DFT results

monoclinic PtSBr (C2/m) / HSE06+D3 / magnetic moment per atom: 0.00 Bohr magnetons per atom
full-Heusler Co2FeAl / r²SCAN / magnetic moment per atom: 1.25 Bohr magnetons per atom [measured: saturation moment per atom = 1.3 μB (Heusler, polycrystal, 4.2 K, SQUID magnetometry)]
monoclinic Li6Mg2Mn3O8 (C2) / r²SCAN / magnetic moment per atom: 0.00 Bohr magnetons per atom
tetragonal K2MnCl5 (P4/mmm) / r2SCAN+U+rVV10 / magnetic moment per atom: 0.00 Bohr magnetons per atom
MgFe(OH)4 (P-3m1) / r2SCAN+rVV10 / magnetic moment per atom: 0.40 Bohr magnetons per atom
hexagonal K6NaAuSe3 (P63mc) / r2SCAN+rVV10 / magnetic moment per atom: 0.00 Bohr magnetons per atom
tetragonal Zr3V4Ge4 (I4/mmm) / PBEsol / magnetic moment per atom: 0.00 Bohr magnetons per atom
triclinic SrB8O7N4 (P1) / r²SCAN / magnetic moment per atom: 0.00 Bohr magnetons per atom
rhombohedral LaBiNi2O6 (R3) / r²SCAN / magnetic moment per atom: 0.00 Bohr magnetons per atom
orthorhombic RaBaGe (Pnma) / HSE06 / magnetic moment per atom: 0.00 Bohr magnetons per atom
hexagonal EuPt2 (P63/mmc) / r²SCAN / magnetic moment per atom: 2.31 Bohr magnetons per atom [measured: EuPt2 (Fd-3m): net moment = 2.33 μB/atom (by magnetisation measurements, on a single crystal)]
Ba3CaIr2O9 (P-3m1) / r²SCAN (remark: the magnetic order is undecided) / magnetic moment per atom: 0.27 Bohr magnetons per atom
rhombohedral MnScO3 (R3) / r2SCAN+U / magnetic moment per atom: 0.80 Bohr magnetons per atom
monoclinic HgI4 (C2/c) / r2SCAN+rVV10 / magnetic moment per atom: 0.00 Bohr magnetons per atom
orthorhombic YRh2B2 (Fddd) / r²SCAN / magnetic moment per atom: 0.00 Bohr magnetons per atom
rhombohedral magnesium tin nitride (R-3m) / r2SCANh / magnetic moment per atom: 0.00 Bohr magnetons per atom
hexagonal HfTi2O3 (P-62m) / r²SCAN / magnetic moment per atom: 0.00 Bohr magnetons per atom
rhombohedral Pb2DySbO6 (R-3) / r²SCAN (remark: 4f moments left out) / magnetic moment per atom: 0.00 Bohr magnetons per atom
BaGeTeO6 (P312) / PBE / magnetic moment per atom: 0.00 Bohr magnetons per atom
hexagonal Ta4Cu3 (P6/mmm) / r²SCAN / magnetic moment per atom: 0.00 Bohr magnetons per atom
tetragonal RaAcPt2 (I41/amd) / r²SCAN / magnetic moment per atom: 0.00 Bohr magnetons per atom
hexagonal VMoN2 (P-6m2) / PBE / magnetic moment per atom: 0.00 Bohr magnetons per atom
Sr2MgO2Cl2 (I4/mmm) / HSE06 / magnetic moment per atom: 0.00 Bohr magnetons per atom
tetragonal SrMg2Al2 (I4/mmm) / r²SCAN / magnetic moment per atom: 0.00 Bohr magnetons per atom
monoclinic lead(II) phosphate (C2) / PBE / magnetic moment per atom: 0.00 Bohr magnetons per atom
tetragonal KHgBi (P4/nmm) / r2SCAN+rVV10 / magnetic moment per atom: 0.00 Bohr magnetons per atom
rhombohedral SbCN3 (R-3c) / HSE06 / magnetic moment per atom: 0.00 Bohr magnetons per atom
monoclinic barium tetrafluoroborate (C2/m) / r²SCAN / magnetic moment per atom: 0.00 Bohr magnetons per atom
trigonal LaFeN2 (P3121) / r²SCAN / magnetic moment per atom: 0.00 Bohr magnetons per atom
monoclinic CuMn2F6 (P21/c) / r²SCAN / magnetic moment per atom: 0.00 Bohr magnetons per atom
orthorhombic CsBa2GdSe4 (Cmcm) / r2SCAN+rVV10 / magnetic moment per atom: 0.00 Bohr magnetons per atom
monoclinic CaMgAs2O7 (C2) / r2SCAN+rVV10 / magnetic moment per atom: 0.00 Bohr magnetons per atom